Experimentally, EuCdGeS4 (Ama2) has a band gap of 2.5 eV (orthorhombic). At the HSE06 level, EuCdGeS4 (Ama2) (on the r2SCAN structure) shows a theoretical band gap of 2.1 eV.

At the HSE06 level, CaY2Zn4Si4 (No. 71) shows a theoretical band gap of 0.0 eV.

At the r2SCAN level, Gd2Zr2O7 (No. 12) shows a theoretical band gap of 4.7 eV.

In the lab, unstrained SnO2 (rutile, P42/mnm) shows a band gap of 3.5 eV. At the HSE06 level, cubic SnO2 (No. 205) (uniaxial ε_[111] = +1%, ε_⊥ = 0) shows a theoretical band gap of 2.5 eV.

At the DD-r²SCANH level, Sc4TiO8 (No. 12) (+1.5% biaxial strain parallel to (010)) shows a theoretical band gap of 5.2 eV.

According to r2SCAN, Ag3CuAl3 (No. 107) has a theoretical band gap of 0.0 eV.

At the HSE06 level, CsTlCuF6 (No. 74) shows a theoretical band gap of 3.1 eV.

At the HSE06 level, HfZr2Rh4As4 (No. 6) shows a theoretical band gap of 0.0 eV.

At the DD-r²SCANH with spin-orbit coupling level, InB3O6 (No. 146) shows a theoretical band gap of 4.9 eV.

According to r2SCAN, Be10O7N2 (P3m1) has a theoretical band gap of 4.3 eV.

According to r²SCAN+rVV10, Y2CuGe4 (Amm2) has a theoretical band gap of 0.0 eV.

At the LDA level, MgCd3AsSe2I (No. 1) shows a theoretical band gap of 0.7 eV.

At the r²SCAN+U level, MgVO2 (Fd-3m) shows a theoretical band gap of 2.3 eV.

At the PBE0 level, Mo2S3 (No. 11) shows a theoretical band gap of 0.0 eV.

At the HSE06 level, RuOF2 (No. 14) shows a theoretical band gap of 2.0 eV.

At the PBEsol level, Hf3Nb3B4 (No. 38) shows a theoretical band gap of 0.0 eV.

At the HSE06 level, CdZn4Te5 (No. 82) shows a theoretical band gap of 2.1 eV.

According to HSE06, ZnSb2O(PO4)2 (P212121) has a theoretical band gap of 5.1 eV.

At the PBEsol level, the (001) surface of Ti5O2 (C2/c) (8.0 Å film) shows a theoretical band gap of 0.0 eV.

Measurements on InBO3 (R-3c) find a band gap of 5.4 eV (powder). At the DD-r²SCANH with spin-orbit coupling level, calcite-type InBO3 shows a theoretical band gap of 6.3 eV.

According to r2SCAN, KBe4SbO7 (No. 186) has a theoretical band gap of 4.4 eV.

At the HISS level, HfTi3Ga4Sb4 (No. 107) shows a theoretical band gap of 0.0 eV.

According to HSE12s, a (100) thin film of Ag4Al3 (~11 Å thick ({211} of the parent cubic lattice)) has a theoretical band gap of 0.0 eV.

At the HSE06 level, C13H11NSSe (P-1) shows a theoretical band gap of 3.0 eV.